DFT results

## ordered Pt3Ga0.5Al0.5 [P4/mmm]
r2SCAN results
remark: metallic, and in good metals electrons carry most of the heat
B/G ratio: 2.66
longitudinal speed of sound: 4.54 km/s
sound velocity vT (shear mode): 2.27 km/s
average sound velocity: 2.55 km/s
Debye temperature θD: 309 K
κL,min: 0.84 W/m-K

## B6O12Ra2Yb [R-3]
r2SCAN results
N(EF): 0.15 per eV per atom

## hercynite (Al2FeO4)
LDA results
G_iso: 84.3 GPa
Young's modulus (isotropic average): 223 GPa
aggregate Poisson's ratio: 0.325
C11: 296 GPa
C12: 172 GPa
C13: 172 GPa
lab value: shear modulus 84.5 GPa (single crystal, MHz ultrasonics), Poisson's ratio 0.324 (spinel, 298 K, Hill average from single-crystal constants, ultrasonic pulse), C11 266 GPa (single crystal, MHz ultrasonics), C12 182.5 GPa (hercynite, spinel, single crystal, 298 K)

## B2Ca2FeRu [P-4m2]
r2SCAN+rVV10 results
interstitial electron count per f.u.: 0.40